First-principles data

With r²SCAN+rVV10, we obtain for monoclinic Rb2Mn2USe6 [C2/m] a ⟨q_Bader⟩(Rb) of 0.80 e, a ⟨q_Bader⟩(Mn) of 1.20 e, a ⟨q_Bader⟩(U) of 2.00 e and a ⟨q_Bader⟩(Se) of -1.00 e.
Calculations on monoclinic Li5InO4 [P2/m] with DFT (r2SCAN) yield an effective mass mn* for electrons 21° away from [101] of 0.49 mₑ, an effective mass of electrons along the crystallographic b axis of 0.52 mₑ and an effective mass mn* for electrons 18° away from [10−1] of 0.65 mₑ.
Calculations on a 2D sheet of monoclinic TaSn2S4Se2 [C2/m] (2L) with r²SCAN+D3(BJ) yield a cleavage energy Ecl of 0.32 J/m².
With hybrid DFT (HSE06), we obtain for the O self-interstitial (O_i) in orthorhombic Te2SO7 [Pmn2_1] (remark: The perfect crystal gains by a distortion that a defect or a carrier set off in another calculation, so it is probably unstable at 0 K, and these numbers are for the undistorted form) a trap level Et − Ev (+2/+1) of 0.70 eV, a trap depth Ec − Et (+2/+1) of 3.75 eV, a trap level Et − Ev (+1/0) of 1.10 eV, a donor ionization energy (+1/0) of 3.35 eV, a trap level Et − Ev (0/-2) of 1.70 eV and a trap depth Ec − Et (0/-2) of 2.75 eV.
With DFT (r2SCAN), we obtain for sulvanite copper niobium selenide (remark: signs depend on the cell's orientation) a r41^el of 0.92 pm/V.
Calculations on a hexagonal Cr2AlC (0001)/tetragonal Ba4Sb2O (101) stack with r²SCAN+rVV10 (remark: this method failed a lab check: work of separation) yield an ideal work of separation of 1.61 J/m².
With DFT (PBEsol), we obtain for tetragonal UAsTe [I4/mmm] a magnetic moment per atom of 0.66 μB per atom. Measurements on it find a saturation moment per atom of 0.43 μB (magnetization).
With DFT (r2SCAN), we obtain for cubic Y12Co6Al [Im-3] a Curie point of 233 K, a mean-field ordering temperature of 412 K and a Curie–Weiss θ of 412 K.
With DFT (r2SCAN), we obtain for the orthorhombic TbGa(110) surface [Cmcm] (terminated by Tb over Ga) a change in distance of the outermost Tb atoms from the slab midplane on relaxation of -0.33 Å.
With r²SCAN+rVV10, we obtain for the interface between In (101) and rock salt-structured TiN (110) an ideal work of separation of 1.89 J/m², a work of adhesion (lesser of the work of separation and twice the metal surface energy) of 1.03 J/m², a θc of 0 degrees and an interfacial distance of 2.33 Å.
With DFT (r2SCAN), we obtain for Mo2Ir2PtB5 [Imm2] a ⟨q_Bader⟩(Mo) of 1.10 e, a ⟨q_Bader⟩(Ir) of -0.43 e, a ⟨q_Bader⟩(Pt) of -0.64 e and a ⟨q_Bader⟩(B) of -0.14 e.
Calculations on trigonal ordered WTe0.5Se1.5 [P3m1] with DFT (r2SCAN) (remark: signs depend on the cell's orientation) yield a d33 (SHG) of 25.2 pm/V, a d22 (SHG) of -13.9 pm/V and a d31 (SHG) of 4.99 pm/V.
With r²SCAN+U, we obtain for rhombohedral Ca2Fe3Sb(PO4)6 [R3] a magnetic moment per atom of 0.14 μB per atom.
Calculations on monoclinic Zn(NO3)2·2H2O [P2_1/c] with r²SCAN+rVV10 and r²SCAN yield a frequency of the most intense IR-active phonon of 3506 cm⁻¹, an integrated intensity of the strongest infrared absorption band of 2031 km/mol, an IR intensity summed over all modes of 9755 km/mol and an ωLO,max of 3639 cm⁻¹.
Calculations on beta-Mg3As2 [P-3m1] (temperature: 900, bands: hse06, carriers: electrons, doping: 19) with AMSET without the carriers' screening of phonons (r²SCAN's bands fitted to HSE06's, with spin-orbit coupling) yield an AMSET-calculated electron mobility μe at 900 K of 26 cm² V⁻¹ s⁻¹, an AMSET-calculated n-type mobility at 900 K along the axis with the second-highest mobility of 26 cm² V⁻¹ s⁻¹, a POP share of the total electron scattering rate at 900 K (pure crystal) of 93 %, an inverse electron lifetime due to polar phonons in the impurity-free crystal at 900 K of 206.4 per ps, an electron drift mobility μ computed using AMSET at a carrier density of 10¹⁹ cm⁻³ and 900 K of 25 cm² V⁻¹ s⁻¹ and a σ (AMSET, ne = 10¹⁹ cm⁻³, T = 900 K) of 41 S/cm.
Calculations on tetragonal YNi6Si6 [P-4b2] with DFT (r2SCAN) yield a ⟨q_Bader⟩(Y) of 1.78 e, a ⟨q_Bader⟩(Ni) of -0.55 e and a ⟨q_Bader⟩(Si) of 0.26 e.
With r²SCAN+rVV10, we obtain for rhombohedral Rb4La3AcSe8 [R-3m] a ⟨q_Bader⟩(Rb) of 0.79 e, a ⟨q_Bader⟩(La) of 1.86 e, a ⟨q_Bader⟩(Ac) of 2.00 e and a ⟨q_Bader⟩(Se) of -1.34 e.
Calculations on rhombohedral Ti2PS [R3m] with DFT (r2SCAN) yield a titanium 3d density of states at the Fermi energy per eV per titanium atom of 1.28, a phosphorus 3p density of states at the Fermi energy per eV per phosphorus atom of 0.084 and a sulfur 3p density of states at the Fermi energy per eV per sulfur atom of 0.085.
Calculations on hexagonal TiNi3 [P6_3/mmc] with WC yield a mean density of states in a window of roughly ±0.2 eV centred on EF of 0.318 states/eV per atom.
Calculations on Sc2Pt2GaAl3 [Cm] with DFT (r2SCAN) yield an ε2 at 3 eV excluding the intraband (Drude) term of 12 and an ε2 at 5 eV excluding the intraband (Drude) term of 9.6.
With r²SCAN+rVV10, we obtain for triclinic C17H16AgClN2 [P-1] a hole eff. mass (4° from [1−10]) of 15 mₑ.
Calculations on rhombohedral W4C3 [R-3m] with hybrid DFT (HSE06) yield a computed E_gap of 0.00 eV.
With DFT (r2SCAN), we obtain for rhombohedral SrPdAu2 [R-3m] an absorption cross section per particle volume (C_abs/V) for a small sphere immersed in water, 400 to 700 nm of 23 μm²/μm³ and an absorption cross section per particle volume (C_abs/V) for a small sphere immersed in water, 700 to 1350 nm of 6.2 μm²/μm³.
With r²SCAN+U, we obtain for rhombohedral LiMg7Ti8O24 [R3] a computed E_gap of 0.00 eV.
Calculations on monoclinic NaLiGe2Br6 [C2/c] with r²SCAN+rVV10 yield a minimum germanium–bromine bond distance d_min of 2.53 Å, a minimum lithium–bromine bond distance d_min of 2.62 Å and a minimum sodium–bromine bond distance d_min of 2.89 Å.
With r²SCAN with HSE06 band edges, we obtain for a vacancy on the As sublattice (VAs) in cubic ordered Ga0.875Al0.125As [F-43m] (site 16e, (x, y, z) = (0.88, 0.88, 0.88), μ limit with the lowest defect E_form) (remark: further charges may be stable) an energy of defect formation with the Fermi level at the gap centre of 2.82 eV.
Calculations on monoclinic PdGa3Sn [P2_1/m] with DFT (r2SCAN) yield a ρλ figure of merit along the worst transport axis of 19.6 ×10⁻¹⁶ Ω m².
Calculations on cubic CdRhNiSn [F-43m] with hybrid DFT (HSE06) yield a formation energy from the elements of -0.30 eV/atom.
Calculations on tetragonal Cs2AuH5 [I4mm] with DFT (r2SCAN) yield a cell volume per atom of 23.2 Å3/atom.
Calculations on tychite (Na6Mg2(CO3)4(SO4)) (calculated at 300 K) with DFT (r2SCAN) yield a frequency at which the normalised accumulated lattice thermal conductivity for 100 nm crystallites reaches 50% of 56 cm⁻¹ and a frequency at which the normalised accumulated lattice thermal conductivity for 100 nm crystallites reaches 90% of 183 cm⁻¹.
Calculations on tetragonal ZrAuGe2 [P4/nmm] with DFT (PBEsol) yield a cell volume per atom of 17.7 Å3/atom.
Calculations on triclinic Sr3Ga4O9 [P-1] with DFT (r2SCAN) yield an electron Fröhlich coupling constant of 2.29, an electron polaron binding energy of 117 meV, an electron polaron mass of 0.60 mₑ and an effective longitudinal optical phonon frequency of 50 meV.